Simulation summary

La3ONTe2 in Pnma
functional: r²SCAN+rVV10
mean atomic volume: 26.9 Å^3/atom

MgCdGe$_2$P$_4$ in No. 82
functional: r²SCANh
mean atomic volume: 22.1 Å^3/atom

YZr5N6 in C2/m
functional: r2SCAN
mean atomic volume: 12.4 Å^3/atom

SrAg$_2$Si$_2$ in No. 139
functional: optB88-vdW
mean atomic volume: 20.8 Å^3/atom
lab value: volume = 20.11 Å³/atom (diffraction)

magnesium pyroborate (Mg$_2$B$_2$O$_5$) in No. 1
functional: r2SCAN
mean atomic volume: 9.9 Å^3/atom
lab value: Mg2B2O5 (P-1): volume = 9.52 Å³/atom (296 K, diffraction)

khatyrkite (copper dialuminide)
functional: r2SCAN
mean atomic volume: 14.4 Å^3/atom
lab value: volume = 14.96 Å³/atom (diffraction)

CaSc4Se4I2 in P-3m1
functional: r²SCAN+rVV10
mean atomic volume: 24.4 Å^3/atom

Rh$_2$Al$_3$ in No. 164
functional: PET-OMat-S (machine-learned potential)
mean atomic volume: 15.6 Å^3/atom

Ta$_2$Fe$_3$Ga in No. 194
functional: r2SCAN
mean atomic volume: 13.7 Å^3/atom

WMn2B4 in Immm
functional: MACE-MPA-0 (machine-learned potential)
mean atomic volume: 8.3 Å^3/atom

lead metaniobate (PbNb$_2$O$_6$) in No. 12
functional: r2SCAN
mean atomic volume: 14.9 Å^3/atom
lab value: PbNb2O6 (R3m): volume = 13.62 Å³/atom (diffraction)

Si$_5$CSn$_4$ in No. 160, ε$_{biax}$ = +1% in the (11-20) plane
functional: PET-OMAD-S (machine-learned potential)
mean atomic volume: 23.5 Å^3/atom

Sc$_2$SnGeO$_7$ in No. 8
functional: rigid-ion Morse (force field)
remark: doubtful: it relaxed to a cell whose proportions differ from the given one's by over 8%
mean atomic volume: 13.9 Å^3/atom

Ag5Cu2Au in Pmm2
functional: MACE-MPA-0 (machine-learned potential)
mean atomic volume: 16.5 Å^3/atom

UCuGe in No. 187
functional: CHGNet 0.3.0 (machine-learned potential)
remark: doubtful: it relaxed to a cell whose proportions differ from the given one's by over 8%
mean atomic volume: 18.8 Å^3/atom

BaIrZnIn in No. 160
functional: PBEsol
mean atomic volume: 25.2 Å^3/atom

gold (Au)
functional: r2SCAN
mean atomic volume: 17.5 Å^3/atom
lab value: volume = 16.88 Å³/atom (293 K, diffraction)

(SF3)(BF4) in R3
functional: r²SCAN+rVV10
mean atomic volume: 16.9 Å^3/atom
lab value: (SF3)(BF4) (Pnma): volume = 13.77 Å³/atom (diffraction)

BePbSb$_2$ in No. 122, ε$_{biax}$ = +2% in the (100) plane
functional: PBEsol
mean atomic volume: 29.2 Å^3/atom

BaSrCu2Ge6 in Amm2
functional: HSE06
mean atomic volume: 20.7 Å^3/atom

NiW0.625Mo0.375O4 in P2/c, random alloy
functional: r²SCAN+U
mean atomic volume: 10.7 Å^3/atom

Sn$_2$GeTe$_3$ in No. 15
functional: SevenNet-0 (machine-learned potential)
mean atomic volume: 30.9 Å^3/atom

CsRbSnTe$_2$Se in No. 12
functional: r²SCAN+rVV10
mean atomic volume: 43.1 Å^3/atom

LaZn$_2$As$_2$ in No. 164
functional: r2SCAN
mean atomic volume: 22.0 Å^3/atom

NaLiSe in No. 129
functional: PBEsol
mean atomic volume: 19.7 Å^3/atom

Ni$_3$Ge$_{0.25}$Ga$_{0.75}$ in No. 221, random mixed crystal
functional: r2SCAN
mean atomic volume: 11.1 Å^3/atom

Sr3N2 in Ia-3
functional: r²SCANh
mean atomic volume: 22.9 Å^3/atom

C$_{21}$H$_{14}$FIO$_2$S in No. 2
functional: r²SCAN+rVV10
mean atomic volume: 10.7 Å^3/atom

Ba2LaCu4O8 in Cmmm
functional: r2SCAN
mean atomic volume: 13.9 Å^3/atom

Pd2AuTl in P42/mmc
functional: r2SCAN
mean atomic volume: 17.5 Å^3/atom

inverse Heusler Fe$_2$CoSi
functional: rev-vdW-DF2
mean atomic volume: 10.8 Å^3/atom

iodine trifluoride (IF$_3$) in No. 36, under 1 GPa pressure
functional: rVV10
mean atomic volume: 16.4 Å^3/atom